Computed values

## LiSeH·H2O (C2/m)
r²SCAN+rVV10 results
field gradient Vzz (Li): -0.127 ×10²¹ V/m²
field gradient's asymmetry (Li): 0.30
quadrupole coupling size (Li): 0.123 MHz
highest NQR line (Li): 0.063 MHz
field gradient Vzz (O): -11.6 ×10²¹ V/m²
field gradient's asymmetry (O): 0.93

## monoclinic NO$_2$, at 6 GPa
HSE06+D3 results
volume: 10 Å³/atom
experiment: NO2 (P21/c) at ambient pressure: volume = 13.54 Å³/atom (228 K, diffraction)

## La$_2$AgAu$_4$Al$_3$ (P$\bar{4}$m2, no. 115)
r²SCAN results
mean Bader basin volume (La): 22.6 Å³
mean Bader basin volume (Ag): 19.5 Å³
mean Bader basin volume (Au): 29.9 Å³
mean Bader basin volume (Al): 9.7 Å³

## cassiterite (SnO$_2$), interstitial Cu atom
r²SCAN with HSE06 band edges results
unpaired electrons (charge +2): 1
unpaired electrons (charge +1): 0.00

## β-Mg$_2$Si
RPBE results
static dielectric constant: 24
experiment: static permittivity = 20 (300 K, quoted from Madelung's handbook)

## Pb$_2$MgWO$_6$ (Pnma, no. 62)
r²SCAN results
elastic constant (C44): 64.3 GPa
elastic constant (C55): 48.1 GPa
elastic constant (C66): 71.9 GPa

## BaGaSnH (P3m1, no. 156), K dopant on a Ba site, in equilibrium with the phases into which the crystal would decompose
r²SCAN with HSE06 band edges results
formation energy with Fermi level in mid gap: 0.54 eV

## Pb$_2$CdI$_6$ (P$\bar{3}$1m, no. 162), at 300 K
r²SCAN+rVV10 results
cubic forces at classical thermal displacements percent of harmonic: 26
four phonon percent of heat carrying phonons scattering: 16
tunnelling percent of conductivity: 15

## MgGaAlTe2Se2 (P1)
HSE results
computed band gap: 2.6 eV

## MgCu2-type ScNi$_2$(100) on a hexagonal VP(10$\bar{1}$0) substrate
r²SCAN+rVV10 results
work of separation: 3.52 J/m²
shortest distance across: 2.13 Å
contact potential: -1.00 eV

## rock-salt GaN
r²SCAN results
electrons per atom (filled shells, Ga 4s): 0.6
band centre from the valence band top (filled shells, Ga 4s): -6.76 eV
electrons per atom (filled shells, Ga 4p): 0.8
band centre from the valence band top (filled shells, Ga 4p): -3.99 eV
electrons per atom (filled shells, N 2p): 4.2
band centre from the valence band top (filled shells, N 2p): -3.02 eV

## InGa$_2$Sn (P4/mmm, no. 123)
r²SCAN results
field gradient Vzz (In): -1.24 ×10²¹ V/m²
field gradient's asymmetry (In): 0.00
quadrupole coupling size (In): 23.2 MHz
highest NQR line (In): 3.87 MHz
field gradient Vzz (Ga): -1.74 ×10²¹ V/m²
field gradient's asymmetry (Ga): 0.36

## Sr$_2$MgNbO$_6$ (C2/m, no. 12)
GGA-PBEsol results
formation energy: -2.8 eV/atom

## C6H8N4 (Pna21)
HSE results
computed band gap: 2.1 eV

## YScO$_3$ (P6$_3$cm, no. 185), Sc self-interstitial, in the growth that favours it most
r²SCAN with HSE06 band edges results
formation energy with Fermi level at valence band top (charge +3): -8.52 eV

## Hg$_2$Cd$_3$S$_2$Te$_3$ (R3m, no. 160)
PET-OMat-S (machine-learned potential) results
lowest optical phonon at the zone centre (negative if imaginary): 15.75 cm⁻¹

## BeHg3S2Te2 (R3m)
PET-OMat-S (machine-learned potential) results
bulk modulus: 42 GPa

## SrCa$_2$VF$_8$ (P2/m, no. 10)
r²SCAN+U results
mean Bader basin volume (Sr): 15.8 Å³
mean Bader basin volume (Ca): 11.5 Å³
mean Bader basin volume (V): 10.9 Å³
mean Bader basin volume (F): 14.3 Å³

## Ca$_3$Ga$_2$P$_4$ (C2/c, no. 15), Mg dopant on a Ga site, in the growth that favours it most
r²SCAN with HSE06 band edges results
formation energy with Fermi level at valence band top (charge +1): 1.69 eV
formation energy with Fermi level at valence band top (charge 0): 0.93 eV
formation energy with Fermi level at valence band top (charge -1): 0.94 eV

## 1T-TiTe$_2$
r²SCAN+D3 results
net magnetic moment: 0.0 μB/atom

## Ca$_2$PdSi$_2$ (P4/mbm, no. 127)
r²SCAN results
plasma frequency: 2.74 eV
rms Fermi velocity: 5.36 ×10⁵ m/s
resistivity times mean free path: 37.4 ×10⁻¹⁶ Ω m²
lowest plasma frequency: 1.74 eV
highest plasma frequency: 3.13 eV
resistivity times mean free path along best axis: 30.1 ×10⁻¹⁶ Ω m²

## Cs$_2$PbHgO$_4$ (C2, no. 5)
r²SCAN results
electrons per atom (filled shells, Cs 5p): 5.9
band centre from the valence band top (filled shells, Cs 5p): -6.99 eV
electrons per atom (filled shells, Pb 6s): 1.0
band centre from the valence band top (filled shells, Pb 6s): -6.38 eV
electrons per atom (filled shells, Pb 6p): 1.0
band centre from the valence band top (filled shells, Pb 6p): -2.40 eV

## RbInAs (C2/m)
r²SCAN+rVV10 results
computed band gap: 0.7 eV

## monoclinic BiScO$_3$, at 600 K
r²SCAN results
lattice thermal conductivity (a): 1.6 W/(m K)
lattice thermal conductivity (b): 1.4 W/(m K)
lattice thermal conductivity (c): 1.5 W/(m K)